Computed values

crystal & space group & system & functional & remark & result & measured \\
\hline
SrSnS$_{3}$ & Pm$\bar{3}$m, #221 & - & GGA-PBEsol & - & mean atomic volume 24.7 Å3/atom & - \\
HfSe$_{3}$ & P2$_{1}$/m, #11 & +0.75% uniaxial strain along [010] & r2SCAN+D3(BJ) & - & mean atomic volume 23.7 Å3/atom & - \\
GaAl$_{5}$Te$_{9}$ & Cm, #8 & gap: HSE06, wavelength: 589, thickness: 500 & r2SCAN with independent particles and HSE06's gap & - & spread in the absorption edge across light polarizations 1.05 eV; absorption coefficient at 589 nm 0.68 per μm; maximum theoretical power conversion efficiency (PCE) of a solar absorber layer 500 nm thick 17.0 %; high-frequency dielectric constant ε$_{∞}$ in the independent-particle approximation 7.24 & - \\
K2NiF4-type K$_{2}$MgF$_{4}$ & - & n-type conduction & r2SCAN + SOC & - & Seebeck coefficient at 900 K and a carrier concentration of 1e+18 cm⁻³ -565 μV K⁻¹; Seebeck coefficient at 900 K and a carrier concentration of 1e+19 cm⁻³ -368 μV K⁻¹; Seebeck coefficient at 900 K and a carrier concentration of 1e+20 cm⁻³ -181 μV K⁻¹ & - \\
Ba$_{11}$Sr$_{4}$MgO$_{16}$ & I4/mmm, #139 & - & r2SCAN0 & - & heat of formation -2.72 eV per atom & - \\
Pd4Cu3In2 & C2/m & (010) surface, 8.1 Å film & HISS & - & density of states within about 0.2 eV of the Fermi energy 0.272 states/eV per atom & - \\
KCu$_{7}$CdO$_{2}$(SeO$_{3}$)$_{2}$Cl$_{9}$ & C2/m, #12 & - & r²SCAN & - & electron effective mass m$_{e}$* along the b direction 3.5 m_0; effective mass of electrons along the crystallographic a axis 6.2 m_0; c-axis electron effective mass 16 m_0 & - \\
Sr$_{6}$PtAg$_{2}$N & P2$_{1}$/c, #14 & - & r²SCAN & - & heat of formation -0.46 eV per atom & - \\
wurtzite BAs & P6$_{3}$mc, #186 & - & r²SCAN & - & mean atomic volume 13.7 Å3/atom & BAs (F-43m): volume = 13.63 Å³/atom (diffraction) \\
P4S3 & Pnma & interstitial H & the study of a defect in DD-RSH-CAM (with r2SCAN+rVV10's lattice and size correction) & - & DD-RSH-CAM acceptor ionisation energy of the defect, measured from the valence band edge 2.35 eV; DD-RSH-CAM depth of the defect's deepest level from the nearer band edge 1.73 eV; depth of the hydrogen interstitial donor level below the conduction band edge, from DD-RSH-CAM 1.73 eV; E$_{f}$(H_i⁺) at the VBM (DD-RSH-CAM, relative to H$_{2}$ gas) -0.29 eV & - \\
Rb$_{3}$PaPu$_{3}$Se$_{8}$ & R$\bar{3}$m, #166 & - & r2SCAN+rVV10 & - & calculated smallest valence-to-conduction band separation at the same k-point 0.27 eV; calculated band gap in the presence of spin-orbit coupling 0.21 eV & - \\
TlBiO$_{4}$ & P2$_{1}$/c, #14 & - & r2SCAN, Reuss's bound at 300 K & - & bulk modulus in the Reuss approximation at T = 300 K from the r2SCAN meta-GGA 109.4 GPa & - \\
ScPTe & Pmmn, #59 & - & r2SCAN+rVV10 & - & real part of the relative permittivity at 633 nm 4.3; imaginary part of the dielectric function at 633 nm 5.5 & - \\
NbRhPtCu & I-4m2 & - & r²SCAN & metallic, and in good metals electrons carry most of the heat & Wiedemann–Franz estimate of κ$_{e}$ at T = 300 K 74 W/m·K; bulk/shear modulus ratio 2.57; speed of sound (longitudinal) 5.33 km/s; transverse sound velocity 2.70 km/s; average sound velocity 3.02 km/s; Debye temp. 369 K; minimum phonon thermal conductivity 1.0 W/m·K & - \\
LiHg$_{2}$GaS$_{4}$ & I$\bar{4}$, #82 & - & HSE & - & calculated E$_{g}$ 2.16 eV & - \\
CsNa$_{2}$As & Fm$\bar{3}$m, #225 & - & PET-OMat-S (machine-learned potential) & - & lowest ω$_{opt}$(Γ) (< 0 if imaginary) 56.56 cm⁻¹ & - \\
PdSn/InAlAs$_{2}$(110) contact & - & - & r2SCAN with HSE06 band edges & this method failed its lab check & electron injection barrier 0.88 eV; hole injection barrier 0.48 eV & - \\
Mg$_{6}$PbO$_{8}$ & Fm$\bar{3}$m, #225 & - & MACE-MPA-0 (machine-learned potential) & without LO-TO splitting & highest optical phonon frequency at Γ 565 cm⁻¹ & - \\
TbYAg$_{2}$Se$_{4}$ & Cmm2, #35 & - & r²SCAN & - & m$_{e}$* 0.42 m_0 & - \\
Sc$_{2}$Zn$_{3}$In & Fmmm, #69 & - & r²SCAN & - & heat of formation -0.42 eV per atom & - \\
BiInGe$_{2}$Te$_{6}$ & R3, #146 & temperature: 900, bands: hse06, carriers: electrons, doping: 19 & perturbation theory (r2SCAN) & - & ε$_{∞}$ used in AMSET 13.4 & - \\
crystalline MoTiN$_{2}$–HfO$_{2}$ interface, with 7 O/nm² at the interface & - & - & r²SCAN & a learned potential made the glass & separated-electrode WF 6.336 eV & - \\
Ta2CoRhSn2 & Pm & - & r²SCAN & - & mean Bader charge on tantalum atoms 1.28 e; mean Bader charge on cobalt atoms -1.08 e; mean Bader charge on rhodium atoms -1.52 e; mean Bader charge on tin atoms 0.02 e & - \\
Cs$_{2}$Li$_{2}$TiSe$_{4}$ & C222, #21 & - & r2SCAN+rVV10 & - & density of states effective mass for electrons 2.4 m_0; conduction band effective density of states N$_{c}$ at 300 K 9.5e+19 per cm³; E$_{CB2}$ − E$_{CB1}$ 0.05 eV; effective mass (holes) 1.1 m_0; m*$_{DOS}$,h 1.1 m_0; effective density of states in the valence band at 300 K 2.7e+19 per cm³ & - \\